Task: estimate the r2SCAN+rVV10 result for K2BrClF2 (Cmcm).
Answer: average volume per atom 30.0 A^3/atom

Task: estimate the PBE result for bromargyrite (silver bromide).
Answer: average volume per atom 24.9 A^3/atom
As measured, it has a volume of 24.07 Å³/atom (diffraction).